Simulation summary

HSE06 run on H3CuZnO3Cl (P21/m), neutral H vacancy (site 1 of 2), 36-atom cell finished: calculated E_LUMO − E_HOMO = 1.337 eV, total spin magnetic moment of the cell = 3 μ_B, largest single-site spin moment (m_max) = 0.764 μ_B
r2SCAN+rVV10 shifted to the HSE06 gap run on RbCrP2Se2S5 (C2) finished: long-wavelength refractive index = 2.36, high-frequency relative permittivity = 5.57, optical constant n at 589 nm = 2.52, long-wavelength refractive-index anisotropy = 0.174, birefringence (λ = 589 nm) = 0.236, Abbe number = 9.7
r2SCAN run on intermetallic Ni2Ir (P-3m1) finished: J_s = 0.69 T, DOS spin polarization at E_F = -46 %
r2SCAN run on AgNpO2(SeO3) (P21/c) finished: electron effective mass along [100] = 13 m_e
HSE06+D3 run on Hg2CdTe2S (Cmc21) finished: calculated lowest direct bandgap = 0.75 eV, calculated energy gap including spin-orbit interaction = 0.56 eV, density ρ = 7.33 g/cc, E_hull (compound itself excluded from the hull) = 54 meV atom⁻¹
r2SCAN with HSE06 band edges run on Ga5As3S3 (Pmm2), F on S's site, site 1b at 0 0.5 0.8, in the growth that favours it most finished: E_f(q = +1, E_F = E_VBM) = -0.19 eV, E_f(q = -1, E_F = E_VBM) = 2.48 eV, E_f(q = -2, E_F = E_VBM) = 4.52 eV
RPA+ on HSE06's orbitals run on zinc-blende boron nitride, Ni diffusing interstitially, neutral (remark: this method missed its lab check) finished: migration barrier in all three dimensions = 1.27 eV
r2SCAN run on intermetallic Mg3Au4Al (P4/mmm) finished: shortest Au–Al distance = 2.77 angstrom, shortest Mg–Au distance = 2.77 angstrom
r2SCAN+rVV10 shifted to the HSE06 gap run on Na3BiPu2Se6 (sodium bismuth plutonium selenide) (C2/m) finished: calculated onset–gap separation (E_onset − E_gap) = 0.12 eV, absorption coefficient at 589 nm from direct transitions = 0.00 per μm, ideal solar cell efficiency for a 0.5 μm thick absorber with direct absorption only = 7.6 %
a search for hops corrected in HSE06 (with a learned potential, which alone relaxed some or all structures) run on Cr2O3 (R-3c), ion: Cu, by: interstitial, directions: 1 finished: copper interstitial migration energy along the most favorable pathway (HSE06) = 2.99 eV
r2SCAN+rVV10 run on B6N6H10 (C2/c) finished: B 2p orbital occupancy per atom = 1.6, occupied B 2p band center relative to the valence band maximum = -3.29 eV, N 2p orbital occupancy per atom = 4.2, occupied N 2p band center relative to the valence band maximum = -4.08 eV, H 1s orbital occupancy per atom = 0.7, occupied H 1s band center relative to the valence band maximum = -4.08 eV
r2SCAN run on Tl on AlN(0001) finished: interfacial energy σ = 2.17 J m-2
r2SCAN+rVV10 run on PbO (Pmn21) finished: single-crystal elastic constant C11 = 112 GPa, single-crystal elastic constant C12 = 11.6 GPa, single-crystal elastic constant C13 = 11.5 GPa, single-crystal elastic constant C22 = 37.1 GPa, single-crystal elastic constant C23 = 11.6 GPa, single-crystal elastic constant C33 = 49.8 GPa
HSEsol run on Ca8Y7Bi8SnSe32 (C2/m) finished: density ρ = 5.57 g/cc, E_hull (compound itself excluded from the hull) = 38 meV atom⁻¹
r2SCAN+rVV10 run on VO2F (Pbcm) finished: n-type DOS effective mass = 9.8 m_e, effective density of states at the conduction band edge at 300 K = 7.7e+20 cm^-3, energy offset of the second conduction band from the first = 0.06 eV, effective mass of holes = 3.1 m_e, DOS effective mass m*_DOS (holes) = 3.6 m_e, effective density of states in the valence band at 300 K = 1.7e+20 cm^-3
r2SCAN run on YIn2Pb (P4/mmm) finished: energy liberated on incorporation of N2 = 4.77 eV per molecule, first-step gravimetric N2 capacity = 0.9 %
r2SCAN run on CaAuInGa (Cmc21) (remark: metallic, and in good metals electrons carry most of the heat) finished: Pugh ratio (K/G) = 1.77, longitudinal speed of sound = 3.84 km s⁻¹, shear-wave speed c_s = 2.18 km s⁻¹, v_m = 2.42 km s⁻¹, θ_D = 259 K, minimum lattice thermal conductivity = 0.59 W m-1 K-1
r2SCAN run on beta-LaNiSb3 finished: calculated energy band gap = 0.00 eV
r2SCAN run on Sc3Sb2P (Fddd) finished: average Bader volume of Sc = 11.7 Å³, average Bader volume of Sb = 36.5 Å³, average Bader volume of P = 30.2 Å³
r2SCAN run on L12 CrPt3, (110)-plane biaxial strain: -1.5% finished: DOS near E_F (about ±0.2 eV) = 1.114 states/eV per atom, Fermi velocity averaged over the Fermi surface = 3.516 10⁵ m/s, DOS spin polarization near E_F = 51.16 %, largest single-site spin moment (m_max) = 2.896 μ_B [experimental value: unstrained CrPt3 (Pm-3m): ordered moment = 2.88 μB (for Cr, polarized neutron diffraction)]
PET-MAD-S 1.6 (machine-learned potential) run on InGaBAs3 (Cm) finished: enthalpy of formation = -0.16 eV/atom
r2SCAN+rVV10 with HSE06 band edges run on Pa-3 FeS2(100)/Fd-3m Si(100) interface finished: VBO (FeS2 relative to Si) = -1.22 eV, CBO (FeS2 relative to Si) = -0.0968 eV
HSE06 run on SrGaSb (Pnma) finished: calculated energy band gap = 0.00 eV
r2SCAN run on RbHTeOF4 (C2/c) finished: average electron effective mass = 1.30 m_e
r2SCAN, at 300 K with vibrations run on intermetallic Lu3Au3Bi4 (I-43d) finished: r2SCAN volume at 300 K including vibrational effects = 25.43 Å³/atom
r2SCAN run on Co2BeSi (cobalt beryllium silicide) (Fm-3m) finished: maximum on-site magnetic moment = 0.39 μ_B, J_s = 0.00 T, absolute value of the spin polarization at E_F = 0.00 %, energy of the lowest non-ferromagnetic order relative to the ferromagnetic state = -10 meV per magnetic atom
r2SCAN run on intermetallic YHfCu6 (Pmm2) finished: real dielectric function ε_1(633 nm) = -3.7, imaginary part of the dielectric constant at a wavelength of 633 nm = 15
MACE-MPA-0 (machine-learned potential) run on Ta3CrW2C3 (tantalum chromium tungsten carbide) (P3m1) finished: incompressibility = 286 GPa
r2SCAN run on Cu3(AsO4)2 (copper(II) arsenate) (P-1) finished: average Cu Bader charge = 1.27 e, average As Bader charge = 2.81 e, average O Bader charge = -1.18 e
HSE06 run on KNaSnS2 (C2/m) finished: calculated energy band gap = 2.32 eV
r2SCAN + spin-orbit coupling run on Y2(CN2)3 (yttrium carbodiimide) (C2/m), conduction electrons finished: thermopower S with 1e+18 carriers/cm³ at 300 K = -595 μV/K, thermopower S with 1e+19 carriers/cm³ at 300 K = -397 μV/K, thermopower S with 1e+20 carriers/cm³ at 300 K = -199 μV/K, thermopower S with 1e+21 carriers/cm³ at 300 K = -36 μV/K
r2SCAN run on intermetallic Y3Cu (Immm) finished: zz component of the Cu electric-field-gradient tensor in its principal axis system = 3.19 ×10²¹ V/m², electric field gradient asymmetry η at the copper nucleus = 0.76, magnitude of the Cu quadrupole coupling constant = 17.0 MHz, highest Cu NQR frequency = 9.26 MHz